At the HSE level, Cd3S2Se (space group R3m) shows a volume of 26.6 Å³/atom. At the HSE06+D3 level, C4H9NO4S (space group Pc) shows a volume of 9.4 Å³/atom. As measured, it has a volume of 9.66 Å³/atom (133 K, diffraction). At the EAM (force field) level, Mo3Ti (space group Fm-3m) shows a volume of 16.0 Å³/atom. At the DFT-LDA level, N4SiSnZn2 (space group I-4) (-2% (001) biaxial strain) shows a volume of 11.2 Å³/atom.